| Compound | Space group | System | experiment | Theory | Remark | Result |
|---|---|---|---|---|---|---|
| C8H18Cl4Si2 | P-1 | - | - | r²SCAN+rVV10 | without LO-TO splitting | highest Γ-point phonon frequency 3102 cm-1 |
| HfTa₂AlC₃ | #160 | - | - | PET-OMat-S (machine-learned potential) | without LO-TO splitting | highest Γ-point phonon frequency 648 cm-1 |
| Sc₃PdSi₃ | #12 | - | - | DFT-r2SCAN | - | shortest Si–Si bond length 2.34 Å; Pd–Si nearest-neighbor distance 2.40 Å; Sc–Si nearest-neighbor distance 2.77 Å |
| HfTiN₂S | #107 | - | - | DFT-HSE06 | - | length of lattice vector a 3.872 Å; cell length c 12.14 Å; calculated density 5.224 g/cm^3; avg. NN distance r_NN 2.087 Å; shortest Ti–neighbor distance in the first coordination shell 2.036 Å; longest Ti–neighbour distance in the first coordination sphere 2.227 Å |
| YMgSi | #189 | - | - | DFT-r2SCAN | - | local magnetic moment on Y 0.25 μ_B; local magnetic moment on Mg 0.07 μ_B |
| BAs | #166 | - | BAs (F-43m): refractive index 3.04 (at 908 nm, Fabry-Perot interference) | HSE06+BSE | - | n(589 nm) with excitonic effects 3.578 |
| CoAuO₂ | #194 | - | - | r²SCAN+U | - | E(VB) − E(VB−1) 0.00 eV |
| LaZrNi₁₀ | #47 | - | - | DFT-r2SCAN | - | stiffness matrix element C44 64.5 GPa; stiffness matrix element C55 68.8 GPa; stiffness matrix element C66 74.3 GPa |
| Cu₃Si(0 1 0) surface | #59 | outermost layer a half layer of Cu, subsurface CuSi | - | DFT-r2SCAN | - | surface formation energy 1.51 J/m² |
| Cs₃Rb₃NiF₈ | #166 | - | - | r²SCAN+U | - | fully spin-polarised energy range at the top of the valence band 0.22 eV; opposite-spin conduction band edge above the CBM 0.03 eV |
| Ag8SnSe6 | Pmn21 | - | - | DFT-r2SCAN | - | compression modulus 41 GPa |
| Zr₃Sn₂B₄ | #164 | - | - | r²SCAN, for its lowest face | - | surface energy 0.61 J/m²; work function 4.90 eV |
| Li₄MgSeO₆ | #5 | - | - | r²SCAN shifted to the HSE06 gap | - | absorption threshold for vertical transitions at α = 1 μm⁻¹ 5.06 eV; theoretical absorption threshold measured from the band-gap energy 0.37 eV; absorption threshold for vertical transitions at α = 10 μm⁻¹ 5.43 eV; direct contribution to the absorption coefficient at 589 nm 0.00 per μm; ideal solar conversion efficiency of a 0.5 micron thick PV cell without phonon-assisted absorption 0.0 % |
| Lu₂Ni₂O₇ | #227 | - | - | mBJ | - | hole effective mass (harmonic mean over directions) 1.275 m_0 |
| YScIn | #107 | - | - | DFT-r2SCAN | - | interband imaginary permittivity ε″ at 3 eV 13; interband imaginary permittivity ε″ at 5 eV 6.0 |
| VPtS₄ | #12 | 2D form, N = 2 layers | - | r²SCAN+rVV10 | - | energy of cleavage 0.40 J/m² |